Simulation summary

| formula | space group | system | theory | remark | result | experiment |
|---|---|---|---|---|---|---|
| GePd2Sb | #26 | in the Rh2GeSb lattice | PBEsol | - | electron-phonon resistivity at 300 K 24 μΩ cm | - |
| AlBi2O6Sc | #14 | - | r2SCAN | - | mean Bader atomic volume of bismuth 16.6 Å3; mean Bader atomic volume of scandium 8.0 Å3; mean Bader atomic volume of aluminum 3.3 Å3; mean Bader atomic volume of oxygen 12.5 Å3 | - |
| Cu3Au(110) deposited on CeO2(110) | - | - | r2SCAN+rVV10 with HSE06 band edges | this method failed a lab check: a barrier's change between two metals on one substrate | n-type Schottky barrier height 0.755 eV; p-type Schottky barrier height 2.72 eV | - |
| Bi2Po3 | - | two-dimensional crystal, 2L, θ = 180°, Po atop Po | HSE06+D3 | - | calculated minimum vertical band gap 0.767 eV; interlayer binding energy E_b of the two sheets 0.187 J/m^2 | - |
| Fe2Co3Ni4 | C2/m | - | r2SCAN | - | d_NN(Co–Ni) 2.43 Å; d_NN(Fe–Co) 2.44 Å | - |
| Ti2InN(0001) grown on Ti5Si3(10-10) | - | - | r2SCAN+rVV10 | - | ideal work of separation 4.60 J/m^2; minimum atom–atom distance between film and substrate 2.52 Å; work function of Ti2InN minus that of Ti5Si3 0.15 eV | - |
| Ta3MoGe2C2 | P3m1 | - | LDA | - | volume per atom 14 Å³ per atom | - |
| AgAl2NiRu | #107 | under biaxial strain of +0.75% in the (001) plane | HSE06 | - | calculated E_g 0.0 eV | - |
| Ba2IrZnO6 | Fm-3m | - | r2SCAN | - | volume per atom 13 Å³ per atom | - |
| ZnVO3 | Pnma | - | r2SCAN+U | - | elastic stiffness constant C44 96.1 GPa; elastic stiffness constant C55 128 GPa; elastic stiffness constant C66 79.7 GPa | - |
| MoRu3 | #187 | - | r2SCAN | - | bulk modulus B_0 315 GPa | - |
| CdFrNdSe3 | #63 | - | r2SCAN+rVV10 | 4f levels left out | calculated E_g 2.4 eV | - |
| HfPt2Se5Te | P3m1 | - | r2SCAN+D3(BJ) | - | lattice parameter a 3.776 Å; lattice parameter c 17.22 Å; density 8.522 g/cm^3; ⟨d_NN⟩ 2.590 Å; minimum first-shell coordination distance d_min of Hf 2.671 Å; maximum distance from Hf to its first-shell neighbors 2.677 Å | - |
| amorphous Ge17Se55S28 | - | - | r2SCAN+rVV10 | a learned potential made the glass | specific heat capacity in the harmonic approximation at 100 K 0.241 J/(g K); specific heat capacity in the harmonic approximation at 150 K 0.296 J/(g K); specific heat capacity in the harmonic approximation at 200 K 0.326 J/(g K); specific heat capacity in the harmonic approximation at 250 K 0.344 J/(g K); specific heat capacity in the harmonic approximation at 300 K 0.356 J/(g K); specific heat capacity in the harmonic approximation at 400 K 0.368 J/(g K) | - |
| CoSi2(111)/1L-MoSe2 junction | - | - | r2SCAN+rVV10 with HSE06 band edges | this method failed a lab check: a barrier's change between two contacts, against spectra | n-type Schottky barrier height 1.172 eV; p-type Schottky barrier height 0.633 eV | - |
| Bi2O4Zn | #12 | - | r2SCAN+rVV10 and r2SCAN | - | average LO phonon energy 44 meV | - |
| sodium hexafluorostannate | #162 | - | SG4 | - | volume per atom 14 Å³ per atom | - |
| Al3AsPSb | #156 | - | r2SCAN | without LO-TO splitting | highest optical phonon frequency at Γ 445 1/cm | - |
| O6PdSr2Y | #225 | - | r2SCAN | - | interband part of Im ε(ω) at a photon energy of 0.5 eV 1.1; interband part of Im ε(ω) at a photon energy of 0.75 eV 0.46; interband part of Im ε(ω) at a photon energy of 1 eV 0.64; interband part of Im ε(ω) at a photon energy of 1.25 eV 0.97; interband part of Im ε(ω) at a photon energy of 1.5 eV 0.83; interband part of Im ε(ω) at a photon energy of 2 eV 0.30 | - |
| indium niobate | #119 | - | DD-r2SCANH | - | calculated E_g 4.0 eV | - |
| Br6KNa2Rb3 | #12 | - | r2SCAN+rVV10 | - | valence-band hole effective mass at an angle of 4° to c 3.3 m_e; m_h* along b 4.0 m_e; effective mass of holes at 4° to the bc-plane normal 4.6 m_e | - |
| MoS6SrW | #5 | - | HSE06 | - | lattice parameter a 5.940 Å; b 10.64 Å; lattice parameter c 6.782 Å; density 4.374 g/cm^3; ⟨d_NN⟩ 2.384 Å | - |
| AlGaAs2(001) contacted by NbZn3 | - | - | r2SCAN | - | interface energy per unit area 1.08 J/m^2 | - |
| AgCa4Pd | #124 | - | r2SCAN | - | d_NN(Ca–Pd) 3.07 Å; d_NN(Ca–Ag) 3.23 Å | - |
| Ag5SnSe5 | C2/m | - | r2SCAN | - | interband part of Im ε(ω) at a photon energy of 0.5 eV 21; interband part of Im ε(ω) at a photon energy of 0.75 eV 11; interband part of Im ε(ω) at a photon energy of 1 eV 8.3; interband part of Im ε(ω) at a photon energy of 1.25 eV 8.7; interband part of Im ε(ω) at a photon energy of 1.5 eV 8.5; interband part of Im ε(ω) at a photon energy of 2 eV 6.3 | - |
| SbSeU | #129 | - | r2SCAN+rVV10 | - | barycentre of the filled part of the Sb 5p band referenced to the Fermi energy -3.28 eV; 4p orbital population per Se atom (occupied states) 4.4; barycentre of the filled part of the Se 4p band referenced to the Fermi energy -3.63 eV | - |
| UNI | P4/nmm | - | r2SCAN+rVV10 | - | modulus of the U atomic spin moment with SO coupling 1.49 μB; total spin moment M_spin with spin–orbit coupling (SOC) 1.87 μB per formula unit | - |
| RbCdCl3 | Pnma | Ba on Rb's site | r2SCAN+rVV10 with HSE06 band edges | further charges may be stable | (+/0) charge transition level above the VBM 4.14 eV; (+/0) charge transition level below the CBM 0.98 eV | - |
| Ti3TaCo8 | R3m | - | r2SCAN+DMFT at 600 K with a fixed double counting | with mostly assumed scattering | electronic thermal conductivity κ_e in the paramagnetic state at 600 K from DMFT 25.1 W/m-K | - |
| Al4PtRhY2 | #38 | - | r2SCAN | - | rigidity modulus 50.7 GPa; Young's modulus E 130 GPa; transverse contraction ratio 0.28; density 6.37 g/cm^3; bulk modulus (K) 95.4 GPa; universal anisotropy 0.73 | - |
| α-yttrium disilicate | - | - | r2SCAN | - | rigidity modulus 56 GPa; Young's modulus E 148 GPa | Y2Si2O7 (C2/m): shear modulus 65 GPa; Y2Si2O7 (beta (type C), C2/m): Young's modulus 188 GPa (ceramic, 300 K, nanoindentation) |
| Fe6CoAl | P4/mmm | - | r2SCAN | - | CIELAB lightness L* 79; a* value -1; CIELAB b* 2; C*_ab 2 | - |